| formula | symmetry | system | functional | result | observed |
|---|---|---|---|---|---|
| C10H4Cl4N2O2 | C2/c | - | HSE06 | calculated Eg (direct) 3.70 eV; bandgap calculated with spin–orbit coupling (SOC) 3.60 eV | - |
| K2SrCdBiSb | Pmc21 | - | HSE06 | calculated Eg (direct) 0.51 eV; bandgap calculated with spin–orbit coupling (SOC) 0.16 eV; calculated smallest direct gap including spin–orbit coupling (SOC) 0.16 eV | - |
| BaAl2O4 | No. 19 | - | HSE06 | calculated Eg (direct) 5.88 eV; bandgap calculated with spin–orbit coupling (SOC) 5.74 eV | BaAl2O4 (P63): band gap = 5.8 eV (approximate), optical gap = 6.5 eV (roughly, at 10 K, by ultraviolet excitation spectroscopy, on a powder) |
| Zn3AsIBr2 | No. 6 | - | HSE06 | calculated Eg (direct) 2.39 eV; bandgap calculated with spin–orbit coupling (SOC) 2.33 eV; calculated smallest direct gap including spin–orbit coupling (SOC) 2.33 eV | - |
| TlAl3(BO3)4 | No. 155 | - | HSE06 | calculated Eg (direct) 3.40 eV; bandgap calculated with spin–orbit coupling (SOC) 3.25 eV; calculated smallest direct gap including spin–orbit coupling (SOC) 3.42 eV | - |
| Li2SnWN4 | Pmn21 | - | r²SCAN | calculated Eg (direct) 2.78 eV | - |
| NaInWF6 | No. 163 | - | HSE06 | calculated Eg (direct) 1.89 eV | - |
| Ba3Y2O5Cl2 | No. 139 | - | HSE06 | calculated Eg (direct) 5.21 eV; bandgap calculated with spin–orbit coupling (SOC) 5.14 eV | - |
| Ca2GaSbN4 | No. 4 | no spin | HSE06 | calculated Eg (direct) 2.56 eV; ρ 4.76 g cm⁻³ | - |
| Cs2Pd3US6 | No. 69 | - | HSE06 | calculated Eg (direct) 1.77 eV | - |
| SrGeMoO5 | No. 15 | - | HSE06 | calculated Eg (direct) 1.29 eV | - |
| Cu3Ge5P6 | I-43m | - | HSE06 | calculated Eg (direct) 1.13 eV | - |